Calculated properties

formula & space group & case & functional & remark & theoretical bandgap energy [eV] & measured \\
\hline
BaTiO3 & Amm2 & +1.5% shear strain between [010] and [100] & revTPSS & doubtful: this method may have relaxed the cell to another structure than the given one & 1.82 & unstrained BaTiO3 (tetragonal, P4mm): band gap 3.3 eV \\
ScZn$_{2}$ & P6$_{3}$/mmc & - & DFT (r2SCAN) & - & 0.00 & - \\
SrMg$_{2}$Ir$_{2}$ & - & (100)-oriented film, about 11 Å thick (on the ordered crystal's own axes) & hybrid DFT (HSE06) & - & 0.00 & - \\
IrSI & Pmmn & - & hybrid DFT (HSE06) & - & 0.97 & - \\
BiSF & P3m1 & - & HSEsol & - & 2.06 & - \\
LuScSb$_{2}$ & P$\bar{3}$m1 & - & r²SCAN+rVV10 & - & 0.00 & - \\
LiLuAg$_{2}$P$_{2}$ & P$\bar{3}$m1 & on the lattice of LiLaAg2P2 & hybrid DFT (HSE06) & - & 0.65 & - \\
Bi$_{4}$O$_{7}$ & P$\bar{1}$ & +2% biaxial strain in the (001) plane, other dimensions held & HSE12+SOC & - & 2.47 & unstrained Bi4O7 (P-1): band gap 1.82 eV (powder, UV-vis diffuse reflectance) \\
Ag$_{4}$Cl$_{2}$IBr & C2 & - & r²SCAN0 & - & 3.49 & - \\
InCrBr$_{2}$Cl & P4/mmm & - & r²SCAN+U+rVV10 & - & 0.00 & - \\
AlAsTe & P2$_{1}$3 & - & hybrid DFT (HSE06) & - & 0.90 & - \\
La$_{4}$RuAu & C2/c & - & r²SCAN+SOC & - & 0.00 & - \\
pyrochlore Bi$_{2}$Ti$_{2}$O$_{7}$ & - & - & hybrid DFT (HSE06) & - & 3.92 & band gap 2.8 eV (pyrochlore, approximate) \\
Ca3Ni7Si2 & R-3m & - & hybrid DFT (HSE06) & - & 0.00 & - \\
RhAl3 & Pm-3n & - & HSE12s & - & 0.00 & - \\
CdRhF5 & C2/c & - & DFT (r2SCAN) & - & 1.31 & - \\
Fe$_{3}$Ir$_{2}$ & C2/m & - & DFT (r2SCAN) & - & 0.00 & - \\
Fr$_{2}$TiF$_{5}$ & Pmmm & - & r²SCAN+U & - & 2.04 & - \\
MgCoF$_{6}$ & R$\bar{3}$ & - & r²SCAN+U & - & 2.08 & - \\
BaAg$_{2}$GeSSe$_{3}$ & P1 & - & CAM-B3LYP & - & 3.75 & - \\
Zr$_{2}$BS & R$\bar{3}$m & - & DFT (r2SCAN) & - & 0.00 & - \\
Fe2P-type CoNiP & - & - & DFT (PBEsol) & - & 0.00 & - \\
AuC$_{2}$N$_{3}$ & Cmcm & -2.4% biaxial strain in the (001) plane & evGW@r²SCAN & - & 4.39 & - \\
FrPdIO$_{6}$ & P312 & - & hybrid DFT (HSE06) & - & 3.28 & - \\
pyrite-type MnTe$_{2}$ & Pa$\bar{3}$ & - & hybrid DFT (HSE06) & - & 0.46 & - \\
K$_{3}$WO(SH)S$_{3}$ & Pmn2$_{1}$ & - & hybrid DFT (HSE06) & - & 3.27 & - \\
hR24-WB3 & R-3m & - & optB88-vdW & - & 0.00 & - \\
Pd$_{2}$Zn$_{5}$ & - & (100)-oriented film, about 13 Å thick, with Hg for the outermost Zn & hybrid DFT (HSE06) & - & 0.00 & - \\
Ac2HgOsO8 & C2/m & - & hybrid DFT (HSE06) & - & 1.98 & - \\
TeSe$_{2}$ & R$\bar{3}$m & - & GW (G0W0 from HSE06) & - & 0.51 & - \\
Bi$_{2}$CoPtO$_{8}$ & Cmmm & - & hybrid DFT (HSE06) & - & 0.48 & - \\
KAg2SbBr6 & R3 & - & r²SCAN+rVV10 & - & 2.44 & - \\